First-principles data

B6O (boron suboxide) [R-3m, No. 166], F-on-O substitution (F(O)), in the growth that favours it most by r²SCAN with HSE06 band edges => formation energy with Fermi level at valence band top (charge +1) 0.51 eV, formation energy with Fermi level at valence band top (charge 0) 2.91 eV, formation energy with Fermi level at valence band top (charge -1) 5.64 eV
Zr5Ge3(0001) surface [P63/mcm, No. 193] by r2SCAN (remark: on the Zr side of (0001), with the saddle 0.74 eV below the gas) => barrier to splitting gaseous H2O in r2SCAN 0.00 eV
Al2Se3 (aluminum selenide) [Cc, No. 9], Be-on-Al substitution (Be(Al)), site 4a at 0.16 0.4 0.49 by r²SCAN with HSE06 band edges (remark: further charges may be stable) => emission width at 300 K (electron capture at charge 0) 0.37 eV
LaGdGeN2O2 [P3m1, No. 156] by MACE-MPA-0 (machine-learned potential) (remark: without LO-TO splitting) => highest zone-center phonon frequency 974 cm⁻¹
ZnInGaGeAs4 [Pc, No. 7] by G0W0 from r²SCAN => complexity factor of the electrons by G0W0 0.9, electron mass by G0W0, in the lightest direction 0.05 mₑ, electron mass by G0W0, in the heaviest direction 0.05 mₑ, assured complexity factor of the electrons by G0W0 0.9, assured density-of-states mass of the electrons by G0W0 0.05 mₑ
SrPtSn2 [Cmcm] by r2SCAN => reflectance (450 nm) 47 %, reflectance (550 nm) 46 %, reflectance (633 nm) 42 %, reflectance (650 nm) 43 %
Pd2Bi(211) surface [I4/mmm, No. 139] by r2SCAN (remark: perhaps lowered by a distortion) => surface energy 0.84 J/m²
Ag2CuF6 [P21/c, No. 14] by r²SCAN+U => energy above hull 57 meV/atom, density 4.94 g/cm³
cubic LaZn (100) on an orthorhombic Bi2TeO6 (010) substrate by r²SCAN+rVV10 with HSE06 band edges (remark: this method failed a lab check: a barrier's change between two metals on one substrate) => electron barrier 0.50 eV, hole barrier 2.47 eV
Zn2Ga5Sn [Immm, No. 71] by r2SCAN => states at the Fermi level 0.35 per eV per atom
rock-salt InN [Fm-3m], electrons by r²SCAN + SOC (remark: The undoped crystal's own electrons and holes change the coefficient by 10 μV/K or more up to 10¹⁸ per cm³ at 600 K and up to 10¹⁹ at 900 K, and the second set's often at heavier doping and lower temperature too. Those values hang on the gap, and on giving electrons and holes the same relaxation time. r2SCAN usually makes a gap too narrow. HSE06 gives these bands a gap of 0.96 eV) => highest power factor over relaxation time (with a coefficient of at least 100 microvolt per K, 900 K) 5.7 ×10¹⁰ W/(m K² s)
Ti4Ir3Pd [Pmma, No. 51] by r2SCAN => electrons per atom (filled shells, Ti 3d) 2.8, band centre from the Fermi level (filled shells, Ti 3d) -2.59 eV, electrons per atom (filled shells, Ir 5d) 8.0, band centre from the Fermi level (filled shells, Ir 5d) -3.53 eV, electrons per atom (filled shells, Pd 4d) 9.2, band centre from the Fermi level (filled shells, Pd 4d) -4.14 eV
SiCl3 [R-3, No. 148] by r²SCAN+D3(BJ) => volume 28.3 Å³ per atom
BeCu2GeSeS3 [Cm, No. 8] by PET-OMAD-S (machine-learned potential) => formation energy -0.49 eV per atom
FeGe(OH)6 [P1, No. 1] by PBE+D3 (remark: D3 may have made this false; in the model cell's axes, which needn't be the real crystal's) => elastic constant C11 165 GPa, elastic constant C12 40.5 GPa, elastic constant C13 42.4 GPa, elastic constant C33 177 GPa, elastic constant C44 38.8 GPa, elastic constant C66 42.6 GPa
RbAg2FeV2O8 [P-3, No. 147] by PBEsol (remark: not the ground state) => computed widest gap near the Fermi level 0.756 eV, computed gap between filled and empty levels 0.756 eV
Ti2AlC/c-BN (001) by r2SCAN => interface energy 1.04 J/m²
rutile-type osmium dioxide by LDA => net magnetic moment 0.00 μB per atom
NbRu3Ni2Al4(010) surface [Amm2, No. 38], 6.3 Å film by r²SCAN-L => work function 4.74 eV
LaCu4AsP2 [P4/nmm, No. 129] by r2SCAN => interband ε2 (3 eV) 18, interband ε2 (5 eV) 7.6
B11 TiAu [P4/nmm] by PBEsol => volume 16.4 Å³ per atom [measured: TiAu (Pm-3m): volume = 17.23 Å³/atom (diffraction)]
Se in place of Si at the interface of MoSi2(001) on Si(110), 1.59×10¹⁴ per cm² by r2SCAN (remark: an idealized interface; this method failed its lab check) => shift of the electron barrier (doped less clean) -0.15 eV
Li2TlSbCl6 [R-3, No. 148] by r²SCAN shifted to the HSE06 gap + SOC => onset of direct absorption at 1 per μm 3.25 eV, computed onset above band gap 0.04 eV, onset of direct absorption at 10 per μm 3.73 eV, direct absorption at 589 nm 0.00 per μm, efficiency of an ideal solar cell 0.5 μm thick by direct absorption 2.4 %
K2Pt(CN)6 (potassium hexacyanoplatinate(IV)) [P-31m, No. 162] by r2SCAN => gap slope with pressure 76.8 meV/GPa, computed gap slope with log volume -1.21 eV, computed least direct gap slope with log volume -1.21 eV, hydrostatic bulk modulus 15.7 GPa